DFT results

formula & space group & system & functional & remark & result & measured \\
\hline
Ni3Se4O10Cl2 & C2/m & - & r2SCAN+U & - & m$_e$* 7.20 m_e & - \\
Zr4NiSn & P4/mcc & Pb substituting for Sn, 1 in 4 & r2SCAN+SOC & - & N(E) within ~0.4 eV of E$_F$ 1.101 states/eV per atom & - \\
MgFe2Rh3 & P4/mmm & - & r2SCAN & - & worst-axis ρ$_{0λ}$ 38.4 ×10⁻¹⁶ Ω m²; spin polarisation of the current 70 % & - \\
BF$_8$N & Pbcm & - & HSE06 & - & calculated band gap E$_g$ 7.08 eV & - \\
CaF$_8$Pb$_3$ & Pm$\bar{3}$m & - & HSE06+BSE & - & binding energy of the lowest zero-momentum exciton 1.005 eV; optical gap (lowest bright exciton) 4.799 eV; refractive index at λ = 589 nm from the Bethe–Salpeter equation 1.941 & - \\
Se$_2$Te & C2/m & -1% uniaxial strain parallel to [001] & rVV10 & - & wavenumber of the lowest-lying optical phonon at the Brillouin zone centre (negative if imaginary) -74.57 cm^-1 & - \\
C$_{15}$H$_9$NO$_4$ & P$\bar{1}$ & - & r2SCAN+rVV10 & - & principal EFG component V$_{zz}$ at the N site -2.36 ×10²¹ V/m²; quadrupole asymmetry parameter for nitrogen 0.23; size of the N NMR quadrupolar coupling C$_Q$ 1.17 MHz; max. NQR freq. (N) 0.942 MHz & - \\
calcite-type InBO3 & R-3c & - & r2SCAN & - & calculated band gap E$_g$ 3.58 eV & band gap 5.4 eV (powder) \\
WRh2Al & I4/mmm & - & PBEsol & - & wavenumber of the lowest-lying optical phonon at the Brillouin zone centre (negative if imaginary) 108.2 cm^-1 & - \\
C10H6Cl2AgI4N2 & P-1 & - & HSE06+D3(BJ) & doubtful: the cells may be in different spin or electronic states, so their differences needn't come from the stated change & calculated band gap E$_g$ 0.00 eV & - \\
F$_6$GeTe & R$\bar{3}$ & under 5 GPa & PBE0 & - & calculated band gap E$_g$ 3.84 eV & - \\
GaRhSc & Pnma & - & MACE-MPA-0 (machine-learned potential) & - & volume per atom 17.3 A^3/atom & - \\
Fe$_5$Sn$_7$ & I4mm & (110) surface plane & r2SCAN & - & surface energy σ 0.76 J/m2 & - \\
TmBi2O4Cl & P4/mmm & - & r2SCAN & - & electron effective mass m$_n$* (density of states) 0.29 m_e; effective DOS N$_c$ (T = 300 K) 3.9e+18 per cm³; spacing of the two lowest CBs 2.30 eV; hole effective mass m$_h$* 1.0 m_e; hole density-of-states effective mass 1.9 m_e; valence-band effective DOS at room temperature 6.8e+19 per cm³ & - \\
Ag$_4$MgSb & C2/m & - & r2SCAN & - & imaginary dielectric function ε$_2$ (interband only) at 3 eV 8.7; imaginary dielectric function ε$_2$ (interband only) at 5 eV 4.2 & - \\
ordered CdBr$_{2.5}$Cl$_{0.5}$ & C2 & - & PBEsol & - & average high-frequency dielectric constant 3.621; long-wavelength index of refraction (isotropic average) 1.903 & - \\
amorphous Zr$_{0.92}$Hf$_{0.08}$O$_2$ & - & - & r2SCAN+rVV10 & a learned potential made the glass & volumetric mass density 5.83 g/cc & - \\
AlLiO$_4$Si & P6$_4$22 & - & r2SCAN & - & volume per atom 12.8 A^3/atom & AlLiO4Si (Pna21): volume 11.54 Å³/atom (diffraction) \\
Ca$_2$Mg$_2$N$_4$Pu & C2/m & - & r2SCAN & - & convex hull distance ΔE$_{hull}$ 29 meV per atom; cohesive energy 4.49 eV per atom; crystal density 5.22 g/cc; formation enthalpy with spin-orbit coupling -1.176 eV per atom & - \\
Al$_2$O$_3$(0001) [R$\bar{3}$c] grown on Na$_2$S(111) [Fm$\bar{3}$m] & - & - & r2SCAN+rVV10 & - & interfacial work of separation 2.16 J/m2; minimum atom–atom distance between film and substrate 2.28 angstrom; interface dipole potential step ΔV 2.27 eV & - \\
GaO$_4$V & P2/c & - & OFR2 & - & volume per atom 9.6 A^3/atom & - \\
ordered Hg$_{0.5}$Cd$_{0.5}$Br$_2$ & R$\bar{3}$m & - & G0W0 from r2SCAN, before the exciton & - & calculated fundamental gap from G0W0 without electron–hole interaction 3.54 eV & - \\
Fe$_5$V$_2$ & I4/mmm & - & r2SCAN & - & vanadium 3d density of states at the Fermi energy per eV per vanadium atom 0.52; iron 3d density of states at the Fermi energy per eV per iron atom 0.51 & - \\
FeSbS & Pmn21 & - & WC & - & magnetization M 0.20 μB/atom & - \\
Nb8Ga & Fmmm & - & SevenNet-l3i5 (machine-learned potential) & - & shear modulus (VRH average) 14.57 GPa; E$_{Hill}$ 42.47 GPa; Poisson's ratio ν$_H$ in the Hill approximation 0.457; v$_L$ (polycrystal) 4.719 km s⁻¹; aggregate shear-wave velocity V$_S$ 1.327 km s⁻¹; Θ$_D$ (elastic) 171.6 K & - \\
Ge$_2$Ir$_3$ & Cmcm & - & r2SCAN & - & compression modulus 249 GPa & - \\
CaCoOS & P6$_3$mc & calculated at 600 K & r2SCAN & - & frequency ω at which the normalized cumulative κ$_L$ of 100 nm grains reaches 50% 97 cm^-1; frequency ω at which the normalized cumulative κ$_L$ of 100 nm grains reaches 90% 213 cm^-1 & - \\
C6H8Ag2N4O6S & P-1 & - & r2SCAN+rVV10 shifted to the HSE06 gap & - & calculated optical absorption onset relative to E$_g$ 0.14 eV; direct absorption edge (α = 10 μm⁻¹) 4.26 eV; linear absorption coefficient (direct transitions, 589 nm) 0.00 per μm; maximum theoretical PV efficiency for a 0.5-micrometer-thick absorber (direct absorption only) 6.8 % & - \\
ν-BO$_3$Sm & - & O$_{i}$ & DD-RSH-CAM & further charges may be stable; 4f levels left out & (0/-) charge transition level above the VBM 3.64 eV; (0/-) charge transition level below the CBM 5.17 eV; (-/2-) charge transition level above the VBM 3.66 eV; (-/2-) charge transition level below the CBM 5.15 eV & - \\
Hf$_3$O$_{12}$Y$_4$ & P$\bar{1}$ & (01$\bar{1}$) surface plane, outermost layer O, subsurface O, O, O and O, from the bulk band edges & HSE06 & - & CBM depth below vacuum 1.11 eV & - \\
Na$_2$O$_7$S$_2$ & P$\bar{1}$ & hole-type charge carriers & HSE06+SOC & The holes are so heavy that they may hop rather than move in bands, which the calculation assumes & thermoelectric power (TEP) at room temperature with doping of 1e+18 per cubic centimetre 721 uV/K; thermoelectric power (TEP) at room temperature with doping of 1e+19 per cubic centimetre 522 uV/K; thermoelectric power (TEP) at room temperature with doping of 1e+20 per cubic centimetre 324 uV/K; thermoelectric power (TEP) at room temperature with doping of 1e+21 per cubic centimetre 130 uV/K & - \\
Ca$_4$NiO$_6$ & R$\bar{3}$c & La$_{Ca}$, site multiplicity 18, Wyckoff letter e, coordinates 0.37 0 0.25 & r2SCAN with HSE06 band edges & further charges may be stable & 0–0 transition energy for hole capture starting from charge state 0 2.11 eV; relaxation energy for hole capture in charge state 0 0.73 eV; mean phonon energy ħω for hole capture at q = 0 55 meV; lower bound on the Huang–Rhys factor S for hole capture in charge state 0 13.1; classical hole capture barrier from the configuration coordinate diagram (initial charge 0) 0.66 eV; PL peak position for radiative hole capture by the 0 charge state 1.38 eV & - \\